Computed values

DFT-PBEsol run on TaWTi2 [Fm-3m, no. 225] finished: softest optical mode frequency at q = 0 (negative if unstable) = 81.77 cm⁻¹
PET-OMat-S (machine-learned potential) run on Al2AsSb [P-4m2, no. 115] finished: softest optical mode frequency at q = 0 (negative if unstable) = 77.27 cm⁻¹
PBE+D3(BJ) run on Sn3ZnO4 [Pmm2, no. 25], -1.5% isotropic strain within the (001) plane finished: softest optical mode frequency at q = 0 (negative if unstable) = 61.88 cm⁻¹, ⟨ε_∞⟩ = 7.725, isotropically averaged refractive index n(λ → ∞) = 2.779
DFT-PBEsol run on Na3Cl2Br [P-6m2, no. 187], +1.5% isotropic strain within the (0001) plane finished: softest optical mode frequency at q = 0 (negative if unstable) = 57.20 cm⁻¹, ⟨ε_∞⟩ = 2.665
DFT (LDA) run on BaSrTi2O6 (BST50) [Amm2, no. 38], +3% isotropic strain within the (001) plane finished: softest optical mode frequency at q = 0 (negative if unstable) = -220.3 cm⁻¹, ⟨ε_∞⟩ = 6.253, isotropically averaged refractive index n(λ → ∞) = 2.501; vs experiment: Ba0.5Sr0.5TiO3 (alloy, Pm-3m): electronic permittivity = 5.37 (298 K, square of refractive index, film deposited at 0% OMR, refractive index squared); Ba0.5Sr0.5TiO3 (alloy, cubic perovskite, Pm-3m): refractive index = 2.19 (at 850 nm, 298 K, average over 800-900 nm, polycrystalline PLD film on quartz, transmittance)
DFT-PBEsol run on cubic cadmium telluride, +2% isotropic strain within the (001) plane finished: softest optical mode frequency at q = 0 (negative if unstable) = 136.4 cm⁻¹, Tr(κ_L)/3 at 300 K = 6.266 W/mK, in-plane (⊥ c) lattice thermal conductivity at 300 K = 6.349 W/mK, c-axis lattice thermal conductivity at 300 K = 6.100 W/mK, average lattice thermal conductivity of the isotopically pure crystal at 300 K = 6.400 W/mK; vs experiment: unstrained CdTe (F-43m): thermal conductivity = 8 W/(m K) (295 K), thermal conductivity = 0.06 W/(cm K), or 6 W/(m K) (298 K, approximate value), thermal conductivity = 6.2 W/(m K)
DFT-PBEsol run on NbAl [P-3m1] finished: softest optical mode frequency at q = 0 (negative if unstable) = -49.05 cm⁻¹
PET-OMat-S (machine-learned potential) run on InGa2PAs2 [I-4m2] finished: softest optical mode frequency at q = 0 (negative if unstable) = 56.14 cm⁻¹
DFT-PBEsol run on AgMgPdSn [F-43m, no. 216], fixed LiMgPdSn cell finished: softest optical mode frequency at q = 0 (negative if unstable) = 101.6 cm⁻¹
DFT (r2SCAN) run on Zr2RuC [P63/mmc, no. 194] finished: softest optical mode frequency at q = 0 (negative if unstable) = 54.95 cm⁻¹
DFT-PBEsol run on CdZnS2 [P-4m2, no. 115], +2.4% isotropic strain within the (001) plane finished: softest optical mode frequency at q = 0 (negative if unstable) = 70.01 cm⁻¹
AM05 run on hcp Y [P63/mmc], +0.5% biaxial strain in the (0001) plane finished: softest optical mode frequency at q = 0 (negative if unstable) = 91.71 cm⁻¹